Computed values

According to DFT-HSE06, Pt2KSe3 (R-3m) has a calculated Eg^dir of 1.56 eV, a calculated SOC-corrected band gap of 1.44 eV and a calculated minimum direct band gap with spin-orbit coupling of 1.44 eV. At the DFT-HSE06 level, C4H14N2O10Te2V2 (P-1) shows a calculated Eg^dir of 4.24 eV and a calculated SOC-corrected band gap of 4.17 eV. According to DFT-HSE06, Ti2BiKO6 (I4mm) has a calculated Eg^dir of 4.17 eV. Experimentally, K0.5Bi0.5TiO3 (alloy, P4mm) has an optical gap of 3.01 eV (ceramic, direct, (αhν)^2 plot, UV-visible Tauc plot). At the GW (G₀W₀@r2SCAN) level, TbScO3 (Pnma) (remark: 4f levels left out) shows a calculated Eg^dir of 7.16 eV, a VBM quasiparticle weight Z of 0.77 and a renormalisation factor Z at the conduction-band minimum of 0.80. Experiment gives TbScO3 (Pnma) a band gap of 5.61 eV (film, ellipsometry). At the DFT-HSE06 level, In2MgSe2S2 (P2/m) shows a calculated Eg^dir of 0.12 eV. At the DFT-HSE06 level, TiY2Na3Te6 (C2/m) shows a calculated Eg^dir of 1.82 eV and a calculated SOC-corrected band gap of 1.40 eV. According to DFT-HSE06, PuAgLi2Br8 (P-1) has a calculated Eg^dir of 0.96 eV. At the CAM-B3LYP level, PrScO3 (Pnma) (on the r2SCAN structure) (remark: 4f levels left out) shows a calculated Eg^dir of 9.30 eV. When it is measured, the band gap is 4.74 eV. According to DFT-HSE06, ZnGeAsP (Cc) has a calculated Eg^dir of 1.63 eV, a calculated SOC-corrected band gap of 1.57 eV, a ρ_calc of 4.73 g/cm³ and a formation energy ΔEcp relative to the most competing phases of 3 meV/atom. According to AM05, chalcopyrite AlCuSe2 has a calculated Eg^dir of 0.98 eV. Measurements on it find a band gap of 2.7 eV. According to DFT-HSE06, Ti2LaSr3O8 (P1) has a calculated Eg^dir of 1.52 eV. According to DFT-HSE06, AlAcTeO6 (P-31c) has a calculated Eg^dir of 5.53 eV, a calculated SOC-corrected band gap of 5.27 eV and a calculated minimum direct band gap with spin-orbit coupling of 5.42 eV. At the DFT-HSE06 level, BeSi2O5 (C2/m) shows a calculated Eg^dir of 7.50 eV. According to DFT-HSE06, VK2I4Br2 (C2/m) has a calculated Eg^dir of 1.12 eV. According to DFT-HSE06, AcCr3B4O12 (R32) has a calculated Eg^dir of 4.94 eV and a calculated SOC-corrected band gap of 4.87 eV. According to DFT-HSE06, Sr2LiIO6 (Fm-3m) has a calculated Eg^dir of 4.49 eV, a calculated SOC-corrected band gap of 4.50 eV and a calculated minimum direct band gap with spin-orbit coupling of 4.50 eV. According to DFT-HSE06, CoNd2BaO5 (Immm) (remark: 4f levels left out) has a calculated Eg^dir of 3.03 eV. According to DFT-HSE06, C5H9GdN2O8 (C222_1) has a calculated Eg^dir of 6.44 eV. At the DFT-HSE06 level, Eu(HF2)2 (Fddd) shows a calculated Eg^dir of 3.18 eV. According to DFT-HSE06, LaSrAsO (Pmc2_1) has a calculated Eg^dir of 0.87 eV and a calculated SOC-corrected band gap of 0.86 eV. At the r2SCAN+U level, CuMn2As2O8 (P-1) shows a calculated Eg^dir of 1.15 eV. According to DFT-HSE06, HgCa4Cl8 (C2/m) has a calculated Eg^dir of 4.50 eV, a calculated SOC-corrected band gap of 4.41 eV and a calculated minimum direct band gap with spin-orbit coupling of 4.41 eV. According to DFT-r2SCAN, MoCaSr2O6 (P2_1/c) has a calculated Eg^dir of 2.80 eV. Measurements on it find a band gap of 2.7 eV (powder, diffuse reflectance). At the r2SCAN+rVV10 level, C12H15ClO3 (P-1) shows a calculated Eg^dir of 3.28 eV. According to DFT-HSE06, MnNiTeO6 (P4_2nm) has a calculated Eg^dir of 1.81 eV and a calculated SOC-corrected band gap of 1.65 eV. According to r2SCANh, tetragonal Na3PS4 has a calculated Eg^dir of 3.37 eV. When it is measured, the band gap is 4.05 eV (powder, UV-vis diffuse reflectance). At the DFT-HSE06 level, Cr3SeI4Cl3 (P3m1) shows a calculated Eg^dir of 1.95 eV and a calculated SOC-corrected band gap of 1.51 eV. According to DFT-r2SCAN, AuMgLaBaO6 (R3) has a calculated Eg^dir of 1.76 eV. According to DFT-HSE06, CoLiBO3 (P-1) has a calculated Eg^dir of 4.96 eV. At the DFT-HSE06 level, RhFeSr3O6 (R-3c) shows a calculated Eg^dir of 2.69 eV and a calculated SOC-corrected band gap of 2.64 eV. According to DFT-HSE06, C10H12Cl2O4 (P2_1/c) has a calculated Eg^dir of 3.52 eV and a calculated SOC-corrected band gap of 3.52 eV. At the DFT-HSE06 level, BeMgLiSi2B11 (Cmc2_1) shows a calculated Eg^dir of 2.52 eV.